DFT results

| crystal | symmetry | method | result | observed |
|---|---|---|---|---|
| Bi<sub>2</sub>CuO<sub>4</sub> (bismuth copper oxide) | I4/mmm | HSE06 | theoretical E<sub>g</sub> (direct) 2.07 eV; ρ<sub>calc</sub> 9.49 g cm⁻³; energy relative to the most stable decomposition products 143 meV per atom | Bi2CuO4 (kusachiite, P4/ncc): density = 8.64 g/cm³ (X-ray density) |
| lacunar spinel V<sub>4</sub>GaSe<sub>8</sub> | F-43m | r2SCAN | imaginary part of the interband dielectric function at 3 eV 9.2; imaginary part of the interband dielectric function at 5 eV 9.5 | - |
| orthorhombic MoGe<sub>2</sub>(001)/tetragonal AlInP<sub>2</sub>(100) [zincblende (110)] stack | - | r2SCAN+rVV10 | shortest interatomic distance across the interface 2.29 angstrom; interfacial dipole shift -0.61 eV | - |
| CuMnGaS<sub>3</sub> (copper manganese gallium sulfide) | Cm | Boltzmann equation in r2SCAN | Wigner coherence term as a fraction of the total lattice thermal conductivity at 300 K (r2SCAN, Boltzmann transport) 2.00 %; mean relative phonon linewidth at 300 K (BTE, r2SCAN) 2.50 % | - |
| Zr-Zn compound ZrZn | Pnma | r2SCAN | lightness in the CIE L*a*b* color space 78; color coordinate a* 2; b* -1; metric chroma C*<sub>ab</sub> 2 | - |
| triclinic Ag2 Br8 Sr1 Th1 | P-1 | r2SCAN+rVV10 | ΔE<sub>hull</sub> 71 meV per atom; cohesive energy 3.71 eV/atom; ρ<sub>calc</sub> 4.98 g cm⁻³; formation energy per atom including spin-orbit coupling -1.502 eV/atom | - |
| Er-Pt compound Er<sub>2</sub>Pt | Pnma | r2SCAN | C<sub>44</sub> 27.9 GPa; C<sub>55</sub> 16.1 GPa; C<sub>66</sub> 35.7 GPa | - |
| α-quartz SiO<sub>2</sub> | - | MACE-MPA-0+D3(BJ) (machine-learned potential) | V/N 12.6 Å3/atom | volume = 12.56 Å³/atom (diffraction) |